Laboratory data

CuCrSe2 (R3m, hexagonal axes, Z = 3, X-ray powder diffraction) | lab-measured | unit cell volume 226.9 Å³
K3CoC6N6 (Pbcn, 64 atoms per cell, 296 K, diffraction) | lab-measured | unit cell volume 1156 Å³
LuGeRu (Pnma, 12 atoms per cell, diffraction) | lab-measured | unit cell volume 213.8 Å³
KNd(CO3)2 (Pmn21, Z = 4, single crystal, single-crystal structure determination) | lab-measured | unit cell volume 537.6 Å³